Simulation summary

Q: What does rMS-RPBEl give for KNa₂AsO₄ (space group I4̄2m)?
A: The heat of formation is -1.63 eV per atom.

Task: estimate the HSEsol result for MgZn₃Se₄ (space group I4̄2m).
Answer: net magnetic moment μ 0.00 μ_B/atom

Q: What does LAK give for chalcopyrite copper indium selenide?
A: The longitudinal sound speed is 4.02 km/s, the shear sound velocity is 2.09 km/s and the θ_D is 233 K.
Measurements on it find a longitudinal speed of sound of 4.143 km/s (polycrystal, 295 K, ultrasonic pulse-echo), a transverse speed of sound of 1.982 km/s (polycrystal, 295 K, ultrasonic pulse-echo) and a Debye temperature of 221.9 K (chalcopyrite).

Task: estimate the r2SCAN+rVV10 result for melt-quenched amorphous Si₀.₇₇B₀.₁₂Zr₀.₁₁O₁.₉₄ (remark: a learned potential made the glass).
Answer: mass density (ρ) 2.525 g/cc, Young's modulus 62.246 GPa, average cation CN 3.990, average bond length 1.651 Å and formation energy E_f -2.984 eV per atom

Task: estimate the DFT-r2SCAN result for ScMgAu₄ (space group C2/m).
Answer: interband part of Im ε(ω) at a photon energy of 0.5 eV 35, interband part of Im ε(ω) at a photon energy of 0.75 eV 26, interband part of Im ε(ω) at a photon energy of 1 eV 16, interband part of Im ε(ω) at a photon energy of 1.25 eV 15, interband part of Im ε(ω) at a photon energy of 1.5 eV 15 and interband part of Im ε(ω) at a photon energy of 2 eV 15

Task: estimate the DFT-HSE06 result for Ca₃BiP (space group Pm3̄m).
Answer: calculated energy band gap 0.58 eV

Q: What does DFT-HSE06 give for Ca₂AcSbO₆ (space group Pc)?
A: The calculated energy band gap is 5.51 eV.

Task: estimate the DFT-r2SCAN result for Zr3ON (space group C2/m).
Answer: heat of formation -1.87 eV per atom